| formula | symmetry | system | theory | result | observed |
|---|---|---|---|---|---|
| cristobalite-type BPO4 | I-4 | gap: HSE06 | the Bethe-Salpeter equation (on r2SCAN's bands) | lowest singlet exciton binding energy from the Bethe–Salpeter equation 1.386 eV; energy offset ΔE of the lowest optically bright exciton from the lowest singlet state 675 meV; singlet–triplet exchange splitting of the lowest exciton 457.4 meV | - |
| CsYZnSe3 | Cmcm | - | the Bethe-Salpeter equation (on r2SCAN's bands) | lowest singlet exciton binding energy from the Bethe–Salpeter equation 0.386 eV; energy offset ΔE of the lowest optically bright exciton from the lowest singlet state 0.000 meV; energy of the first non-dark singlet exciton relative to the lowest singlet 0.000 meV; total oscillator strength density of the lowest-lying bright exciton 0.30 per nm³; f_osc (first bright exciton, optimal polarization) 0.9 per nm³; singlet–triplet exchange splitting of the lowest exciton 78.9 meV | - |
| Rb2AuNbS4 | P21/m | - | the Bethe-Salpeter equation (on r2SCAN's bands) | lowest singlet exciton binding energy from the Bethe–Salpeter equation 0.663 eV; energy offset ΔE of the lowest optically bright exciton from the lowest singlet state 155 meV; total oscillator strength density of the lowest-lying bright exciton 0.61 per nm³; f_osc (first bright exciton, optimal polarization) 1.8 per nm³; singlet–triplet exchange splitting of the lowest exciton 156.4 meV | - |
| BeCO3·H2O | Cc | - | the Bethe-Salpeter equation (on r2SCAN's bands) | lowest singlet exciton binding energy from the Bethe–Salpeter equation 3.535 eV; energy offset ΔE of the lowest optically bright exciton from the lowest singlet state 1278 meV; total oscillator strength density of the lowest-lying bright exciton 0.10 per nm³; f_osc (first bright exciton, optimal polarization) 0.3 per nm³; singlet–triplet exchange splitting of the lowest exciton 373.3 meV | - |
| LuAl3Se6 | P-31c | gap: HSE06 | the Bethe-Salpeter equation (on r2SCAN's bands) | lowest singlet exciton binding energy from the Bethe–Salpeter equation 0.574 eV; singlet–triplet exchange splitting of the lowest exciton 105.2 meV | - |
| KHgI | P4/nmm | - | the Bethe-Salpeter equation (on r2SCAN's bands) | lowest singlet exciton binding energy from the Bethe–Salpeter equation 1.229 eV; energy offset ΔE of the lowest optically bright exciton from the lowest singlet state 0.000 meV; total oscillator strength density of the lowest-lying bright exciton 4.22 per nm³; singlet–triplet exchange splitting of the lowest exciton 996.4 meV | - |
| LiBF4 (lithium tetrafluoroborate) | Cc | - | the Bethe-Salpeter equation (on r2SCAN's bands) | lowest singlet exciton binding energy from the Bethe–Salpeter equation 2.544 eV; energy offset ΔE of the lowest optically bright exciton from the lowest singlet state 840 meV; total oscillator strength density of the lowest-lying bright exciton 1.86 per nm³; f_osc (first bright exciton, optimal polarization) 5.6 per nm³; singlet–triplet exchange splitting of the lowest exciton 150.0 meV | - |
| CHAsO | Cmc21 | - | the Bethe-Salpeter equation (on r2SCAN's bands) | lowest singlet exciton binding energy from the Bethe–Salpeter equation 0.313 eV; energy offset ΔE of the lowest optically bright exciton from the lowest singlet state 0.000 meV; total oscillator strength density of the lowest-lying bright exciton 0.97 per nm³; f_osc (first bright exciton, optimal polarization) 2.9 per nm³ | - |
| Cs2PdCl4 (cesium tetrachloropalladate(II)) | P4/mmm | - | the Bethe-Salpeter equation (on r2SCAN's bands) | lowest singlet exciton binding energy from the Bethe–Salpeter equation 2.789 eV; energy offset ΔE of the lowest optically bright exciton from the lowest singlet state 1957 meV; energy of the first non-dark singlet exciton relative to the lowest singlet 1953 meV; total oscillator strength density of the lowest-lying bright exciton 0.17 per nm³; f_osc (first bright exciton, optimal polarization) 0.2 per nm³; singlet–triplet exchange splitting of the lowest exciton 550.0 meV | - |
| Rb2Ti2O5 | C2/m | gap: G0W0 | the Bethe-Salpeter equation (on r2SCAN's bands) | lowest singlet exciton binding energy from the Bethe–Salpeter equation 1.901 eV; energy offset ΔE of the lowest optically bright exciton from the lowest singlet state 267 meV; energy of the first non-dark singlet exciton relative to the lowest singlet 0.000 meV; total oscillator strength density of the lowest-lying bright exciton 0.24 per nm³; f_osc (first bright exciton, optimal polarization) 0.7 per nm³ | - |
| Na2SnO2 (sodium stannite) | P212121 | - | the Bethe-Salpeter equation (on r2SCAN's bands) | lowest singlet exciton binding energy from the Bethe–Salpeter equation 0.605 eV; energy offset ΔE of the lowest optically bright exciton from the lowest singlet state 0.000 meV; energy of the first non-dark singlet exciton relative to the lowest singlet 0.000 meV; total oscillator strength density of the lowest-lying bright exciton 2.81 per nm³; f_osc (first bright exciton, optimal polarization) 8.4 per nm³; singlet–triplet exchange splitting of the lowest exciton 573.6 meV | - |
| Na3LiTi2O6 | C2/m | - | the Bethe-Salpeter equation (on r2SCAN's bands) | lowest singlet exciton binding energy from the Bethe–Salpeter equation 1.241 eV; energy offset ΔE of the lowest optically bright exciton from the lowest singlet state 122 meV; energy of the first non-dark singlet exciton relative to the lowest singlet 122 meV; total oscillator strength density of the lowest-lying bright exciton 1.64 per nm³; f_osc (first bright exciton, optimal polarization) 4.9 per nm³; singlet–triplet exchange splitting of the lowest exciton 79.4 meV | - |
| MgAl2H8 (magnesium aluminum hydride) | C2/m | gap: HSE06 | the Bethe-Salpeter equation (on r2SCAN's bands) | lowest singlet exciton binding energy from the Bethe–Salpeter equation 0.615 eV; energy offset ΔE of the lowest optically bright exciton from the lowest singlet state 551 meV; total oscillator strength density of the lowest-lying bright exciton 0.32 per nm³; f_osc (first bright exciton, optimal polarization) 0.9 per nm³; singlet–triplet exchange splitting of the lowest exciton 208.6 meV | - |
| Rb2TiBr6 (rubidium hexabromotitanate(IV)) | Fm-3m | - | the Bethe-Salpeter equation (on r2SCAN's bands) | lowest singlet exciton binding energy from the Bethe–Salpeter equation 1.224 eV; energy offset ΔE of the lowest optically bright exciton from the lowest singlet state 404 meV; total oscillator strength density of the lowest-lying bright exciton 1.05 per nm³; singlet–triplet exchange splitting of the lowest exciton 137.7 meV | - |
| KInBr2 | Pmmn | - | the Bethe-Salpeter equation (on r2SCAN's bands) | lowest singlet exciton binding energy from the Bethe–Salpeter equation 0.668 eV; energy offset ΔE of the lowest optically bright exciton from the lowest singlet state 47 meV; energy of the first non-dark singlet exciton relative to the lowest singlet 47 meV; total oscillator strength density of the lowest-lying bright exciton 3.04 per nm³; f_osc (first bright exciton, optimal polarization) 9.1 per nm³; singlet–triplet exchange splitting of the lowest exciton 387.5 meV | - |
| bronze-phase titanium dioxide | - | - | the Bethe-Salpeter equation (on r2SCAN's bands) | lowest singlet exciton binding energy from the Bethe–Salpeter equation 0.728 eV; energy offset ΔE of the lowest optically bright exciton from the lowest singlet state 8 meV; energy of the first non-dark singlet exciton relative to the lowest singlet 8 meV; total oscillator strength density of the lowest-lying bright exciton 0.43 per nm³; f_osc (first bright exciton, optimal polarization) 1.3 per nm³; singlet–triplet exchange splitting of the lowest exciton 38.5 meV | TiO2 (P42/mnm): exciton binding 0.004 eV (by wavelength-modulated optical absorption, on a single crystal) |